Computed values

Formula & Symmetry & System & Functional & Remark & Cell volume per atom [A^3/atom] & measured \\
\hline
TiZr$_4$ScGe$_4$ & P4/m, no. 83 & - & r²SCAN & - & 19 & - \\
germanium selenide & R-3m, no. 166 & - & r²SCAN+rVV10 & - & 24 & GeSe (Pnma): volume = 22.91 Å³/atom (diffraction) \\
TaTl$_2$KSe$_4$ & I-42m, no. 121 & - & r²SCAN+rVV10 & - & 31 & - \\
Ca$_3$Se$_2$Te & P-3m1, no. 164 & - & PET-OMAD-S (machine-learned potential) & - & 27 & - \\
Pd$_2$UGe$_2$ & I4/mmm, no. 139 & - & r²SCAN & - & 19 & - \\
B2NP & I-42d & -1% uniaxial strain along [100] & r²SCAN-L & - & 9 & - \\
In$_4$AuAg$_2$ & C2/m, no. 12 & - & SevenNet-l3i5 (machine-learned potential) & doubtful: it relaxed to a cell whose proportions differ from the given one's by over 8% & 24 & - \\
YMgZn2 & Fm-3m & - & r²SCAN & - & 20 & - \\
delta-TaNO & - & -1.5% (001) biaxial strain & optB88-vdW & - & 13 & unstrained TaNO (P21/c): volume = 10.76 Å³/atom (diffraction) \\
cobalt distannide & I4/mcm, no. 140 & -0.75% strain applied along the [001] axis & optB88-vdW & - & 19 & unstrained CoSn2 (I4/mcm): volume = 18.42 Å³/atom (diffraction) \\
Sn$_2$CuIrMg$_4$ & P-6m2, no. 187 & - & r²SCAN & - & 19 & - \\
CoPd5 & R32 & at 6 GPa & PET-OMat-S (machine-learned potential) & - & 14 & - \\
CuNiY & Pmma, no. 51 & - & r²SCAN & - & 18 & - \\
CaAs$_2$S$_2$F$_4$ & I4/mmm, no. 139 & - & r²SCAN & - & 14 & - \\
MnAgCs$_2$S$_4$ & Fddd, no. 70 & - & r²SCAN+rVV10 & - & 29 & - \\
nickel metavanadate & C2/m, no. 12 & - & r²SCAN+U & - & 11 & NiV2O6 (P-1): volume = 10.88 Å³/atom (diffraction) \\
AlZnZr$_2$ & P4/mmm, no. 123 & - & PBEsol & - & 18 & - \\
AuAg$_2$IrBa$_8$ & P2/m, no. 10 & - & r²SCAN & - & 48 & - \\
CuMg$_2$Sc & I4/mmm, no. 139 & - & r²SCAN & - & 20 & - \\
InCu & P6$_3$/mmc, no. 194 & +1.5% strain applied along the [1-100] axis & MACE-MPA-0 (machine-learned potential) & - & 19 & - \\
Al$_3$CuRu$_2$ & Cmmm, no. 65 & - & r²SCAN+SOC & - & 13 & - \\
niobium trisulfide-I & P-1, no. 2 & - & r²SCAN+rVV10 & - & 19 & - \\
AlPtFe & P6$_3$/mmc, no. 194 & - & MACE-MPA-0 (machine-learned potential) & - & 14 & - \\
IrCo$_3$ & P3m1, no. 156 & - & PBEsol & - & 12 & - \\
BiTlSeS & R3m, no. 160 & - & r²SCAN+rVV10 & - & 28 & - \\
ZnPd$_4$Co & P4/mmm, no. 123 & P = 6 GPa & r²SCAN & doubtful: the cell isn't fully relaxed & 14 & - \\
SnFe$_2$ & P6$_3$/mmc, no. 194 & - & MACE-MPA-0 (machine-learned potential) & - & 15 & volume = 13.45 Å³/atom (diffraction) \\
MoTaZr & Imma, no. 74 & - & r²SCAN & - & 19 & - \\
AlMnV & I4mm, no. 107 & - & LDA & - & 12 & - \\
MoHfS$_2$Te$_2$ & P-6m2, no. 187 & - & r²SCAN+rVV10 & - & 24 & - \\
Ruddlesden-Popper Sr2TiO4 & I4/mmm & - & rigid-ion Morse (force field) & - & 14 & volume = 13.58 Å³/atom (diffraction) \\
copper cobalt tin sulfide & I-42m, no. 121 & - & vdW-DF2 & - & 22 & volume = 19.63 Å³/atom (diffraction) \\